DFT results

When CaFr<sub>2</sub>At<sub>4</sub> (I4/mmm) is calculated with an estimate of Ce³⁺'s light (PBEsol ΔSCF and a learned potential's force constants), the estimated Ce³⁺ Stokes shift is 0.19 eV and the estimated bandwidth of each component of the Ce³⁺ emission doublet at 300 K is 165 meV.
We ran an estimate of Ce³⁺'s light (r2SCAN+U ΔSCF and a learned potential's force constants) on AlLaSrBaO<sub>5</sub> (Ima2) and found that its estimated Ce³⁺ Stokes shift is 0.34 eV and its estimated bandwidth of each component of the Ce³⁺ emission doublet at 300 K is 238 meV.
We ran an estimate of Ce³⁺'s light (r2SCAN+U ΔSCF and a learned potential's force constants) on CaRb<sub>2</sub>H<sub>4</sub> (I4/mmm) and found that its estimated Ce³⁺ Stokes shift is 0.30 eV and its estimated bandwidth of each component of the Ce³⁺ emission doublet at 300 K is 332 meV.